First-principles data

We ran r²SCAN with the coupling to phonons on CrSi2-type NbGe2 (spin-orbit: if heavy) and found that its Sommerfeld constant from r2SCAN with any spin-orbit coupling correction included is 7.04 mJ/(mol K²). In experiments on it, the Sommerfeld coefficient is 7.35 mJ/(mol K²) (by heat capacity, on a single crystal).